The (100) face of FeCoPt₂ (I4/mmm) (3.8 Å film) was studied in r²SCAN, where its calculated band gap equals 0.00 eV.
CsICl₂ (R3̄m) was studied in HSE06, where its calculated band gap equals 3.60 eV.
Within HSE06, PbCePa₂O₈ (I4̄m2) is found to have a calculated band gap of 1.29 eV.
Within WC, ordered Ga₀.₇₅Al₀.₂₅Se₀.₆₂₅S₀.₃₇₅ (P3m1) is found to have a calculated band gap of 1.10 eV.
Within HSE06, K₆CdBr₈ (Fm3̄m) is found to have a calculated band gap of 4.66 eV.
Mn2GeTe4 (Pnma) was studied in r2SCAN+rVV10, where its calculated band gap equals 0.00 eV.
C6H26As2Mn3N8S6 (P-1) was studied in HSE06, where its calculated band gap equals 2.95 eV.
ordered RbSnSb₀.₅As₀.₅ (P3m1) was studied in HSE06, where its calculated band gap equals 0.51 eV.
Y₂SeO₅ (Aem2) was studied in HSE06+D3(BJ), where its calculated band gap equals 4.57 eV.
Within HSE06, NaTlPo (P4/nmm) is found to have a calculated band gap of 1.18 eV.
CsBiSSe (R3m) (-1.6% biaxial strain in the (0001) plane) was studied in GGA-PBEsol, where its calculated band gap equals 1.27 eV.
Within HSE06, Mg₄Ni₃Ga₂O₁₀ (C2/m) is found to have a calculated band gap of 4.29 eV.
Within LDA, Sc4As2SbSe (P2/m) is found to have a calculated band gap of 0.00 eV.
GdAgO (P4/nmm) was studied in HISS, where its calculated band gap equals 0.00 eV.
Within HSE06, RuTa₄S₈ (P6₃/mmc) is found to have a calculated band gap of 0.00 eV.
Within r²SCAN, ordered BeZn₀.₅Cd₀.₅Se₂ (I4̄) is found to have a calculated band gap of 2.74 eV.
Cs₂PdBrCl₅ (I4mm) was studied in HSE06, where its calculated band gap equals 2.03 eV.
KGeO(PO₄) (Pna2₁) was studied in HSE06, where its calculated band gap equals 5.64 eV.
Within HSE06, InIr3S6 (I41/amd) is found to have a calculated band gap of 1.49 eV.
SmSF (P4/nmm) was studied in GW (G0W0 from r2SCAN) (remark: 4f levels left out), where its calculated band gap equals 2.88 eV. Measurements on it find a band gap of 2.53 eV (optical absorption edge).
Within r²SCAN, PdPt₃ (Cmmm) is found to have a calculated band gap of 0.00 eV.
BaIn2Ge2 (I4/mmm) was studied in HSE06, where its calculated band gap equals 0.00 eV.
CsRhIrSb₂ (I4̄m2) was studied in r2SCAN+rVV10, where its calculated band gap equals 0.00 eV.
Within r²SCAN, Ag₂CrSe₂F (Pmmn) (spins alternating (010) planes) (remark: doubtful: the gap is so narrow that the bands may be crossed or inverted) is found to have a calculated band gap of 0.04 eV.